Within DFT-HSE06, Ba2Nd2Fe4O11 (space group Cmmm) (remark: 4f levels left out) is found to have a computed direct gap E_g^dir of 3.64 eV.
Within r2SCAN+rVV10 with HSE06 band edges, the S vacancy (VS) in LaSbS2Br2 (space group P2_1/c) (4e (0.16, 0.07, 0.81), under optimal growth conditions for forming this defect) (remark: further charges may be stable) is found to have a formation energy in the +2 charge state with the Fermi level at the valence band maximum of -1.10 eV, a formation energy in the +1 charge state with the Fermi level at the valence band maximum of 0.03 eV and a formation energy in the 0 charge state with the Fermi level at the valence band maximum of 1.40 eV.
La3AcH8 (space group Pm-3m) was studied in DFT-r2SCAN, where its 5d orbital population per La atom (occupied states) equals 2.0, its E_F-referenced center of mass of the occupied La 5d partial DOS equals -2.78 eV, its 4f orbital population per La atom (occupied states) equals 0.1, its E_F-referenced center of mass of the occupied La 4f partial DOS equals -2.87 eV, its 6d orbital population per Ac atom (occupied states) equals 2.0 and its E_F-referenced center of mass of the occupied Ac 6d partial DOS equals -2.79 eV.
ZrMoN2 (space group P63/mmc) was studied in DFT-r2SCAN, where its net magnetization equals 0.00 μB/atom.
Within AM05, Co2RuAl3 (space group P4/mmm) is found to have a density of states within about 0.2 eV of the Fermi energy of 0.465 states/eV per atom.
Within r2SCAN+rVV10, MgBe2N2 (space group P-3m1) is found to have a cell volume per atom of 7.5 Å³ per atom. Experiment gives it a volume of 7.70 Å³/atom (diffraction).
Within DFT-r2SCAN, ordered Mg0.5Zn0.5Al (space group I-4m2) is found to have a Zn 3d PDOS at E_F (states/eV/Zn atom) of 0.013 and an Al 3p PDOS at E_F (states/eV/Al atom) of 0.37.
Within DFT-r2SCAN, CePdIn2 (space group Cmcm) is found to have a crystal density of 8.48 g/cm3.
Within DFT-PBEsol, SnPbSi (space group P-3m1) is found to have an E_form of 0.37 eV atom⁻¹.
Sc3InGaN5 (space group Imm2) (-1.5% (001) biaxial strain) was studied in DFT-HSE06, where its lattice parameter a equals 3.113 Å, its lattice constant b equals 4.451 Å, its c-axis lattice parameter equals 15.89 Å, its crystal density equals 5.876 g/cm3, its avg. NN distance r_NN equals 2.187 Å and its distance from gallium to the closest atom in its first coordination shell equals 2.129 Å.
Cs2LaTbS4 (space group P2/m) was studied in r2SCAN+rVV10 shifted to the HSE06 gap, where its n(589 nm, E ⊥ ab) equals 2.21, its refractive index n_b at 589 nm equals 2.29 and its refractive index for 589 nm light polarised parallel to the a-axis equals 2.30.
the (01-12) cadmium monosulfide surface (space group R3m) (a half layer of Cd termination above S and S, from the bulk band edges) was studied in r2SCAN+rVV10, where its surface ionization potential (IP) equals 6.40 eV. In the lab, CdS (P63mc) shows a surface ionisation energy of 7.26 eV (photoemission).
Within r2SCAN+rVV10, C2H2O4·2H2O (space group P2_1/c) is found to have an average partial charge on carbon by Bader partitioning of 1.76 e, an average partial charge on hydrogen by Bader partitioning of 0.66 e and an average partial charge on oxygen by Bader partitioning of -1.24 e.
Within PET-OMat-S (machine-learned potential), Ru3Ir2Co5 (space group P3m1) is found to have an E_form of 0.07 eV atom⁻¹.
Cs2AuF6 (space group C2/m) was studied in DFT-HSE06, where its computed energy gap equals 2.61 eV.
Within vdW-DF-cx, yttrium monoaluminate (space group Imma) is found to have a m_e* of 0.76 m_e.